DFT results

LiSrP in P63/mmc by r²SCAN → theoretical bandgap 1.75 eV
Li₈PtO₆ in R3̄ by DFT-LDA → harmonic mean of the directional hole effective masses 2.341 mₑ
TaMnCo₂As₂ in Pmn2₁ by GGA-PBE → maximum magnetic moment on an individual atom 3.21 μB, saturation magnetisation μ_0M_s 0.55 T, abs(P(E_F)) 47 %, energy gain of the FM state over the most stable alternative spin configuration 118.1 meV per magnetic atom
TlWSbO₆ in Ima2 by r²SCAN → theoretical bandgap 3.36 eV
TaNbAl₂ in Fm3̄m, on the lattice of TaNbMo2 by GGA-PBEsol → average nearest-neighbor distance 2.767 angstrom, ⟨d_NN⟩ (Al site, 8-fold coordination) 2.767 angstrom
pyrite FeS2 in Pa-3 by WC → average volume per atom 12.8 Å³/atom; vs measured: volume = 13.24 Å³/atom (diffraction)
LuOI in P4/nmm by optB86b-vdW → average volume per atom 22.6 Å³/atom; vs measured: volume = 22.80 Å³/atom (293 K, diffraction)
LaYPt₂Si₂ in P6̄m2 by r²SCAN → enthalpy of formation -1.24 eV/atom